Simulation summary

| compound | space group | method | compression modulus [GPa] | measured |
|---|---|---|---|---|
| Fe3CoRh4 | Im-3m | r²SCAN | 215 | - |
| CaTi(BO3)2 | R-3 | r²SCAN | 132 | - |
| CaRu₂CP | Cmcm, orthorhombic | r²SCAN | 177 | - |
| Hf₂Ni₄AlSi₃ | P4̄m2, tetragonal | r²SCAN | 184 | - |
| Pd₄Pt₃Ga | C2/m, monoclinic | r²SCAN | 213 | - |
| CuInTeS | I2₁2₁2₁, orthorhombic | r2SCAN+rVV10 | 62 | - |
| PdAl4F15 | C2 | r²SCAN | 50 | - |
| ScB₄ | P4/mbm, tetragonal | r²SCAN | 183 | - |
| PdPtAu₂Cu₂In₂ | C222, orthorhombic | GGA-PBEsol | 163 | - |
| Ba2Ag5Zn3 | P-4m2 | r²SCAN | 52 | - |
| zinc-blende BP | F-43m | r²SCAN | 169 | bulk modulus = 170 GPa (zincblende) |
| ordered In₀.₆Ga₀.₄Sb | R3m, rhombohedral | PET-OMat-S (machine-learned potential) | 38 | - |
| Zr₅AlGe₂N | Cmcm, orthorhombic | r²SCAN | 141 | - |
| La₄PTe₃ | R3̄m, rhombohedral | PET-OMat-S (machine-learned potential) | 57 | - |
| SbAsSe₃ | P2₁/m, monoclinic | r2SCAN+rVV10 | 24 | - |
| ZrMnPd₆ | P4/mmm, tetragonal | r²SCAN | 169 | - |
| inverse spinel CoFe₂O₄ | Imma, orthorhombic | DFT-LDA | 255 | CoFe2O4 (Fd-3m): bulk modulus = 185.7 GPa (single crystal, from measured single-crystal elastic constants) |
| Ag₂TaXeF₁₁ | P1, triclinic | r2SCAN+rVV10 | 17 | - |
| BaMgBiH | P4/nmm | PET-OMat-S (machine-learned potential) | 26 | - |
| Sr₂Zn₃Al₅ | P4̄m2, tetragonal | r²SCAN | 59 | - |
| Ti4MnPd3 | P4/mmm | GGA-PBEsol | 178 | - |
| Tm₂S₃ | R3̄c, rhombohedral | r²SCAN | 82 | - |
| CaIr₂Ga₂ | Fddd, orthorhombic | r²SCAN | 104 | - |
| ZrPd₆Cu | P4/mmm, tetragonal | r²SCAN | 179 | - |
| GdO | P6₃/mmc, hexagonal | r2SCAN+rVV10 | 146 | - |
| Zr(SO₄)₂ | Pnma, orthorhombic | r²SCAN | 83 | - |
| Ba2CaYSe4 | P2/m | r2SCAN+rVV10 | 54 | - |
| Hf₂Cu₂SnSiAs₂ | P4̄m2, tetragonal | r²SCAN | 126 | - |
| Cd2ZrO4 | Imma | GGA-PBEsol | 133 | - |
| SrCoRuO₅ | P2₁/c, monoclinic | r²SCAN | 117 | - |
| Nb3Ir2PdZnIn2 | Amm2 | MACE-MPA-0 (machine-learned potential) | 167 | - |
| Ni₈BP₂ | C2/m, monoclinic | r²SCAN | 223 | - |